Calculated properties

CoIr3Ga4 [Im-3m, cubic] was studied in r²SCAN, where its lattice parameter a equals 6.004 angstrom, its ρ equals 14.04 g/cm^3 and its average nearest-neighbor distance ⟨dNN⟩ equals 2.600 angstrom.

Within r²SCAN, Au at the Rh position (Au_Rh) (site 2 of 3) in Ca2RuRh3Si4 [P-4m2, tetragonal] (1 in 12) is found to have a lattice parameter a of 4.101 angstrom, a c-axis lattice parameter of 9.972 angstrom, an avg. dopant–NN distance (4 neighbors) of 2.518 angstrom and a lattice volume change on a per-atom basis of 0.426 %.

Within BEEF-vdW, Fe2P-type Pt2Ge [P-62m] is found to have a lattice parameter a of 6.816 angstrom and a c-axis lattice parameter of 3.600 angstrom. In the lab, Pt2Ge (P-62m) shows a = 6.683, c = 3.527 Å (Fe2P type).

HfTi2C2 [P6_3/mmc, hexagonal] was studied in GGA-PBEsol, where its lattice parameter a equals 3.135 angstrom, its c-axis lattice parameter equals 15.45 angstrom, its ρ equals 7.536 g/cm^3 and its average nearest-neighbor distance ⟨dNN⟩ equals 2.123 angstrom.

Within r2SCAN+D3(BJ), InGaSe2I2 [Cm, monoclinic] (+1.5% biaxial strain in the (010) plane) is found to have a lattice parameter a of 15.57 angstrom, a unit-cell parameter b of 4.015 angstrom, a c-axis lattice parameter of 7.427 angstrom, a ρ of 4.798 g/cm^3, an average nearest-neighbor distance ⟨dNN⟩ of 2.546 angstrom and a shortest In–X distance (X in the first shell) of 2.621 angstrom.

Within r2SCAN0, YbCl2 [Pbca, orthorhombic] is found to have a lattice parameter a of 6.698 angstrom, a unit-cell parameter b of 13.138 angstrom and a c-axis lattice parameter of 6.944 angstrom. As measured, it has a = 6.7, b = 13.18, c = 6.96 Å (diffraction, on the paper's own axes).

Within revPBE, β-AgI [P63mc] is found to have a lattice parameter a of 4.769 angstrom and a c-axis lattice parameter of 7.802 angstrom. When AgI (P63mc) is measured, a = 4.589, c = 7.509 Å (hexagonal).

Ag4WO5 [I4/m, tetragonal] (+1% biaxial strain in the (001) plane) was studied in r²SCAN, where its lattice parameter a equals 8.591 angstrom, its c-axis lattice parameter equals 3.804 angstrom, its ρ equals 8.226 g/cm^3, its average nearest-neighbor distance ⟨dNN⟩ equals 2.077 angstrom, its shortest O–X distance (X in the first shell) equals 1.902 angstrom and its longest O–X distance (X = first-shell neighbor) equals 1.933 angstrom.

P at the S position (P_S) (site 2 of 2) in Ag2In2S3Te [C2, monoclinic] (1 in 12) was studied in HSE, where its lattice parameter a equals 13.08 angstrom, its unit-cell parameter b equals 5.978 angstrom, its c-axis lattice parameter equals 6.173 angstrom, its avg. dopant–NN distance (4 neighbors) equals 2.499 angstrom and its lattice volume change on a per-atom basis equals -0.179 %.

Within r²SCAN, TaMo7 [I4/mmm, tetragonal] is found to have a lattice parameter a of 4.475 angstrom, a c-axis lattice parameter of 12.70 angstrom, a ρ of 11.13 g/cm^3 and an average nearest-neighbor distance ⟨dNN⟩ of 2.734 angstrom.

Within B3LYP, Ba2ZnSi2O7 [C2/c, monoclinic] is found to have a lattice parameter a of 8.525 angstrom, a unit-cell parameter b of 10.865 angstrom, a c-axis lattice parameter of 8.542 angstrom and an interaxial angle β of 110.72 °.

beta-WP2 (-2% biaxial strain in the (100) plane) was studied in r²SCAN, where its lattice parameter a equals 3.227 angstrom, its unit-cell parameter b equals 10.95 angstrom, its c-axis lattice parameter equals 4.891 angstrom, its ρ equals 9.448 g/cm^3, its average nearest-neighbor distance ⟨dNN⟩ equals 2.241 angstrom and its shortest P–X distance (X in the first shell) equals 2.132 angstrom. Experiment gives WP2 (orthorhombic Cmc2_1, Cmc21) a = 3.164, c = 4.98 Å (powder X-ray diffraction, on the paper's own axes). Experiment gives unstrained WP2 (MoP2 type, Cmc21) a density of 9.17 g/cm³.

Within r²SCAN, Fe2Ni3Cu [P4/mmm] is found to have a lattice parameter a of 2.515 angstrom, a c-axis lattice parameter of 10.52 angstrom, a ρ of 8.769 g/cm^3, an average nearest-neighbor distance ⟨dNN⟩ of 2.493 angstrom and a separation of the closest pair of atoms of 2.489 angstrom.

Within r2SCANh, orthorhombic Ruddlesden–Popper La4Ni3O10 [Cmce, orthorhombic] is found to have a lattice parameter a of 5.399 angstrom, a unit-cell parameter b of 27.884 angstrom and a c-axis lattice parameter of 5.483 angstrom. As measured, it has a = 5.413, b = 27.96, c = 5.462 Å (diffraction, on the paper's own axes).

Within r²SCAN, In3GaPSb3 [Cm, monoclinic] is found to have a lattice parameter a of 14.64 angstrom, a unit-cell parameter b of 4.445 angstrom, a c-axis lattice parameter of 7.725 angstrom, a ρ of 5.437 g/cm^3, an average nearest-neighbor distance ⟨dNN⟩ of 2.615 angstrom and an interaxial angle β in the conventional cell of 100.0 °.

Within r²SCAN, Zn substituting for Ni in YNiIn2 [Cmcm] (1 in 8) is found to have a lattice parameter a of 4.358 angstrom, a unit-cell parameter b of 10.50 angstrom, a c-axis lattice parameter of 7.264 angstrom, an avg. dopant–NN distance (9 neighbors) of 2.909 angstrom and a lattice volume change on a per-atom basis of 0.908 %.